Boltzmann equation in r²SCAN gives MgZn7O8 (space group P3m1) a ratio of the best direction's lattice thermal conductivity to the worst's at 300 K by the Boltzmann equation in r2SCAN of 1.18, a lattice thermal conductivity in its worst direction at 300 K by the Boltzmann equation in r2SCAN of 27.34 W/(m K), a mean width of the phonons, as a share of their frequency, at 300 K by the Boltzmann equation in r2SCAN of 0.90 % and a mean lattice thermal conductivity in r2SCAN at 300 K of 29.02 W/(m K).

r2SCAN meta-GGA predicts that RhAuZn2 (space group P4/mmm) has an interband ε2 (0.5 eV) of 34, an interband ε2 (0.75 eV) of 42, an interband ε2 (1 eV) of 31, an interband ε2 (1.25 eV) of 25, an interband ε2 (1.5 eV) of 22 and an interband ε2 (2 eV) of 16.

r2SCAN meta-GGA gives Ta5W (space group C2/m) a plasma frequency of 7.06 eV, a rms Fermi velocity of 5.75 ×10⁵ m/s, a resistivity times mean free path of 5.88 ×10⁻¹⁶ Ω m², a lowest plasma frequency of 5.74 eV, a highest plasma frequency of 7.83 eV and a resistivity times mean free path along best axis of 4.64 ×10⁻¹⁶ Ω m².

DFT (PBEsol) predicts that Mn3Co4Ge (space group Cmcm) (remark: doubtful: it relaxed to a cell whose proportions differ from the given one's by over 8%) has a volume of 11.2 Å³ per atom.

r²SCAN+rVV10 shifted to the HSE06 gap predicts that C24H20CdN10O6 (space group P-1) has a refractive index at 589 nm (at 38° from a) of 1.54, a refractive index at 589 nm (at 14° from c) of 1.84 and a refractive index at 589 nm (at 52° from a) of 2.74.

r²SCAN with HSE06 band edges predicts that O-site N in TiNb3O6 (space group R-3) (18f site at (0.03, 0.21, 0.67)) has a unpaired electrons (charge 0) of 1 and a unpaired electrons (charge -1) of 0.00.

In the lab, unstrained Y2C (R-3m) shows a = 3.616, c = 17.965 Å. r2SCAN meta-GGA gives diyttrium carbide electride (space group R-3m) (+1.6% (0001) biaxial strain) a lattice constant a of 3.676 Å, a lattice constant c of 18.27 Å, a density of 4.422 g/cm³, a mean distance to the nearest neighbour of 2.509 Å, a shortest distance from C to its first shell of neighbours of 2.509 Å and a longest distance from C to its first shell of neighbours of 2.509 Å.

PBEsol + SOC predicts that Ti4MoIr3 (space group I4/mmm) has a superconducting gap of 0.075 meV, a London penetration depth of 66 nm, a coherence length of 690 nm, a Sommerfeld coefficient with phonon enhancement of 15 mJ/(K² mol of formula units), a states of both spins at Fermi level of 0.57 per eV per atom and a plasma energy of 3.6 eV.